{"compound": "stannite CuZn2GaSe4", "space_group": "I-42m", "method": "r2SCAN", "electronic contribution to the dielectric constant from r2SCAN": 7.61}
{"compound": "alpha-quartz GeO2", "method": "r2SCAN", "electronic contribution to the dielectric constant from r2SCAN": 3.00, "experimental value": "GeO2 (P42/mnm): electronic permittivity 4.4 (along c)"}
{"compound": "CaAl2ThO6", "space_group": "P21/m, no. 11", "method": "r2SCAN", "electronic contribution to the dielectric constant from r2SCAN": 4.02}
{"compound": "LiAcSbH", "space_group": "P3m1, no. 156", "method": "r2SCAN", "electronic contribution to the dielectric constant from r2SCAN": 10.04}
{"compound": "LuYS3", "space_group": "Imm2, no. 44", "method": "r2SCAN", "electronic contribution to the dielectric constant from r2SCAN": 5.66}
{"compound": "MgGeO3", "space_group": "R32", "method": "r2SCAN", "electronic contribution to the dielectric constant from r2SCAN": 3.53}
{"compound": "GaSe", "space_group": "C2/m, no. 12", "method": "r2SCAN", "electronic contribution to the dielectric constant from r2SCAN": 7.24, "experimental value": "GaSe (phase not stated): electronic permittivity 7.443 (high frequency)"}
{"compound": "La3As2O7Br", "space_group": "P42/mnm", "method": "r2SCAN", "electronic contribution to the dielectric constant from r2SCAN": 3.78}
{"compound": "CuZn2GaS4", "space_group": "I-4, no. 82", "method": "r2SCAN", "electronic contribution to the dielectric constant from r2SCAN": 6.23}
{"compound": "InSbBr6", "space_group": "C2, no. 5", "method": "r2SCAN", "electronic contribution to the dielectric constant from r2SCAN": 4.45}
{"compound": "RbIBr2", "space_group": "Pnma", "method": "r2SCAN", "electronic contribution to the dielectric constant from r2SCAN": 3.91}
{"compound": "NaBaAs", "space_group": "P63mc", "method": "r2SCAN", "electronic contribution to the dielectric constant from r2SCAN": 8.07}
{"compound": "LiIrS2", "space_group": "Fd-3m, no. 227", "method": "r2SCAN", "electronic contribution to the dielectric constant from r2SCAN": 9.47}
{"compound": "LuAuO2", "space_group": "P63/mmc, no. 194", "method": "r2SCAN", "electronic contribution to the dielectric constant from r2SCAN": 5.37}
{"compound": "Rb2LiScCl6", "space_group": "Fm-3m, no. 225", "method": "r2SCAN", "electronic contribution to the dielectric constant from r2SCAN": 2.88}
{"compound": "Tl3AsO4", "space_group": "Imm2, no. 44", "method": "r2SCAN", "electronic contribution to the dielectric constant from r2SCAN": 5.04}
{"compound": "TlCu3S2", "space_group": "C2/m, no. 12", "method": "r2SCAN", "electronic contribution to the dielectric constant from r2SCAN": 11.52}
{"compound": "BiGeAsO6", "space_group": "P312, no. 149", "method": "r2SCAN", "electronic contribution to the dielectric constant from r2SCAN": 4.64}
{"compound": "CsScSiO4", "space_group": "F-43m", "method": "r2SCAN", "electronic contribution to the dielectric constant from r2SCAN": 2.59}
{"compound": "KHCl2", "space_group": "R-3m, no. 166", "method": "r2SCAN", "electronic contribution to the dielectric constant from r2SCAN": 2.09}
{"compound": "BeGeO3", "space_group": "C2/m", "method": "r2SCAN", "electronic contribution to the dielectric constant from r2SCAN": 3.52}
{"compound": "Fr2TaOF5", "space_group": "Cm, no. 8", "method": "r2SCAN", "electronic contribution to the dielectric constant from r2SCAN": 2.51}
{"compound": "Cu2GeI4", "space_group": "C2/m, no. 12", "method": "r2SCAN", "electronic contribution to the dielectric constant from r2SCAN": 6.34}
{"compound": "RbTlMg2F6", "space_group": "Fm-3m", "method": "r2SCAN", "electronic contribution to the dielectric constant from r2SCAN": 2.59}